| formula | unit cell volume [Å³], measured |
|---|---|
| Cs3Sb2N3O9F6 (C2/c, Z = 4, diffraction) | 1671 |
| NdCo2B2 (body-centred tetragonal, I4/mmm, Z = 2, polycrystal, XRD Rietveld refinement) | 127 |
| Cd2As3I (C2/c, Z = 4, diffraction) | 632.5 |
| Nd3SiS6Cl (Pnma, 88 atoms per cell, diffraction) | 2077 |